DFT results

| Compound | Space group | System | Functional | Remark | Result | experiment |
|---|---|---|---|---|---|---|
| C | Fd-3m | -0.8% uniaxial strain along [001] | RPBE | without LO-TO splitting | ω_max(Γ) 1292 1/cm | unstrained C (diamond, Fd-3m): highest zone-centre phonon 1332 cm⁻¹ (single crystal, T2g, Raman) |
| tetragonal Mg3Te4Zn | I-42m, #121 | - | HSE06 | - | computed lowest direct bandgap 3.00 eV | - |
| zabuyelite (Li2CO3) | C2/c | (001) surface, 5.8 Å film | PBE | - | mean nearest-neighbor separation 1.492 Å; slab thickness between the outermost nuclei 3.337 Å; closest atom–atom distance 1.289 Å | - |
| fluorite cadmium difluoride | - | (001) in-plane biaxial strain of +0.8% | PBEsol | - | volumetric mass density 6.308 g/cc; mean nearest-neighbor separation 2.343 Å; minimum first-shell coordination distance d_min of Cd 2.343 Å; maximum distance from Cd to its first-shell neighbors 2.343 Å; εzz (z normal to the (001) plane) -0.620 % | unstrained CdF2 (Fm-3m): density 6.33 g/cm³ (298 K) |
| melonite (nickel ditelluride) | - | - | r²SCAN | - | atomic volume 23.4 Å^3/atom | volume 22.94 Å³/atom (diffraction) |
| α-cobaltous iodide | - | - | r²SCAN+rVV10 | - | volumetric mass density 5.66 g/cc; cohesive energy 2.88 eV per atom | density 5.68 g/cm³ (288 to 298 K), cohesive energy 2.52 eV per atom (heats of formation) |
| tetragonal BaCaNb2O6 | P4/mmm, #123 | (001) in-plane biaxial strain of -1% | PBEsol | - | atomic volume 12.9 Å^3/atom | - |
| tetragonal Nb2Ta | I4/mmm, #139 | constrained to the TaMo2 lattice | PBEsol | - | bulk modulus 264 GPa | - |
| monoclinic FLiNi4O4 | C2/m, #12 | - | r²SCAN+U | - | atomic volume 9.1 Å^3/atom | - |
| tetragonal cobaltous chloride | I-42d, #122 | - | r²SCAN+U | - | atomic volume 26.2 Å^3/atom | CoCl2 (R-3m): volume 21.09 Å³/atom (diffraction) |
| tetragonal AlTc | P4/mmm, #123 | - | r²SCAN | - | volumetric mass density 7.29 g/cc; total density of states (TDOS) at EF 0.781 per eV per atom | - |
| BN: monolayer hexagonal BN with 3 C added and 1 N removed, structure 531e73 | - | - | PBEsol | - | energy referenced to the starting point 2.28 eV | - |
| cubic caesium hexafluorogermanate | Fm-3m, #225 | - | r²SCAN | - | volumetric mass density 4.15 g/cc; energy above the lowest-energy combination of other phases -65 meV atom⁻¹; cohesive energy 4.19 eV per atom | density 4.1 g/cm³ (I1_1) |
| trigonal AlBaGeH | P3m1, #156 | +2% biaxial strain parallel to (0001), zero out-of-plane strain | PBE | - | electron effective mass 0.25 m_e | - |
| rock-salt BaSe | Fm-3m | -3% uniaxial strain along [111], other dimensions held | LDA+SOC | - | computed smallest valence-to-conduction band gap at the same k-point 1.626 eV | unstrained BaSe (NaCl type, Fm-3m): smallest direct gap 3.66 eV (single crystal, 2 K, direct gap at X point) |
| tetragonal B2CIr2La | I4/mmm, #139 | - | PBEsol | - | electron–phonon coupling constant times mean square phonon energy 548 meV²; logarithmic average phonon frequency ω_log 21.7 meV | - |
| cadmoselite (cadmium(II) selenide) | - | (0001) in-plane biaxial strain of -2.4% | PBE | - | electron effective mass 0.06 m_e | unstrained CdSe (wurtzite, P63mc): electron mass 0.13 m_e (300 K) |
| PaAu2In | Fm-3m | - | PBEsol with the coupling to phonons | - | linear specific heat coefficient 6.10 mJ/(mol K²) | - |
| tetragonal TaTiW2 | P4/mmm, #123 | - | PET-OMAD-S (machine-learned potential) | - | c44 43.94 GPa; VRH Poisson's ratio 0.403; vL (polycrystal) 4.125 km/s; speed of sound (shear waves, polycrystal) 1.663 km/s; Debye characteristic temperature from elastic data 222.2 K | - |
| Zn2PCl | Pna21 | - | r²SCAN | - | electronic contribution to the dielectric constant from r2SCAN 5.44 | - |
| monoclinic BaC2O6Pb | Pm, #6 | - | r²SCAN | - | magnetic moment 0.00 μ_B/atom | - |
| YAg3Cl6 | R-3 | - | HSE06 | - | computed lowest direct bandgap 4.58 eV | - |
| CuPt-ordered InGaSb2 | R3m | (11-20) surface, 6.8 Å film | PBE | - | CBM depth below vacuum 4.43 eV | - |
| cubic CdLi2Pt | F-43m, #216 | - | r²SCAN, from the optical spectrum | - | intraband plasma frequency 6.16 eV | - |